{"compound": "RbCuIrBr6", "space_group": "C2", "method": "r²SCAN+rVV10 shifted to the HSE06 gap", "theoretical onset above band gap [eV]": 0.06, "direct absorption at 589 nm [per μm]": 11, "efficiency of an ideal solar cell 0.5 μm thick by direct absorption [%]": 27.5}
{"compound": "TcCl2F2", "space_group": "Immm, no. 71", "method": "r²SCAN+rVV10 shifted to the HSE06 gap", "theoretical onset above band gap [eV]": 0.28, "onset of direct absorption at 10 per μm [eV]": 3.59, "direct absorption at 589 nm [per μm]": 0.00, "efficiency of an ideal solar cell 0.5 μm thick by direct absorption [%]": 6.6}
{"compound": "SrMgH4", "space_group": "Cmc21, no. 36", "method": "r2SCAN", "mean longitudinal polar phonon [meV]": 95}
{"compound": "P63/mmc TaS2(0001) on top of Immm V3B4(001), coincidence cell 2", "method": "r²SCAN+rVV10", "work of separation [J/m²]": 2.95, "shortest distance across [Å]": 2.30, "contact potential [eV]": 2.09}
{"compound": "Nb3Au2", "space_group": "I4/mmm, no. 139", "system": "+1.5% [100] uniaxial strain", "method": "PET-OMat-S (machine-learned potential)", "volume [Å³ per atom]": 18.1, "measured": "unstrained Nb3Au2 (I4/mmm): volume 17.34 Å³/atom (diffraction)"}
{"compound": "Sc2RuAuC", "space_group": "P4/mmm", "system": "99Ru Mössbauer spectrum", "method": "r2SCAN", "isomer shift against Ru metal (Ru) [mm/s]": -0.10, "quadrupole coupling (Ru) [mm/s]": -1.94, "field gradient Vzz (Ru) [×10²¹ V/m²]": -25.1, "field gradient's asymmetry (Ru)": 0.00}
{"compound": "CaCu4In", "space_group": "F-43m, no. 216", "system": "(100) facet, outermost layer Ca, subsurface 2 Cu", "method": "r2SCAN", "work function [eV]": 2.42}
{"compound": "La8GaBi5", "space_group": "I-4, no. 82", "method": "r²SCAN+rVV10", "magnetisation [T]": 0.089, "spin polarisation at Fermi level [%]": 45}
{"compound": "TaW6Mo5", "space_group": "Immm, no. 71", "method": "r2SCAN", "electrons per atom (filled shells, Ta 5d)": 4.0, "band centre from the Fermi level (filled shells, Ta 5d) [eV]": -2.76, "electrons per atom (filled shells, W 5d)": 4.8, "band centre from the Fermi level (filled shells, W 5d) [eV]": -2.95, "electrons per atom (filled shells, Mo 4d)": 5.2, "band centre from the Fermi level (filled shells, Mo 4d) [eV]": -3.00}
{"compound": "MgCd2SeTe2", "space_group": "Cm, no. 8", "system": "at p = 2 GPa", "method": "PET-MAD-S 1.6 (machine-learned potential)", "volume [Å³ per atom]": 30.9}
{"compound": "YNi2Zn", "space_group": "Pmma", "method": "OFR2", "remark": "doubtful: it includes the strain energy of another functional's geometry", "formation energy [eV per atom]": -0.42}
{"compound": "Na2HgAuBr6", "space_group": "P1, no. 1", "method": "r²SCAN+rVV10", "distance to the next valence band of its spin [eV]": 0.99}
{"compound": "Ta2V4C3N3", "space_group": "P3m1, no. 156", "method": "HSE06", "formation energy [eV per atom]": -0.77}
{"compound": "YZr5O12", "space_group": "P1, no. 1", "method": "HSE06", "sizes of the largest moments within atomic spheres (O) [μB]": 0.48}
{"compound": "C5H4Br2S4", "space_group": "P21/c, no. 14", "method": "r²SCAN + spin-orbit coupling", "valence spin splitting [meV]": 0.00, "valence spin splitting coefficient α [eV Å]": 0.00, "conduction spin splitting [meV]": 0.00, "conduction spin splitting coefficient α [eV Å]": 0.00}
{"compound": "PdPtAl2", "space_group": "P21, no. 4", "method": "r2SCAN", "interband ε2 (0.5 eV)": 11, "interband ε2 (0.75 eV)": 20, "interband ε2 (1 eV)": 30, "interband ε2 (1.25 eV)": 43, "interband ε2 (1.5 eV)": 33, "interband ε2 (2 eV)": 17}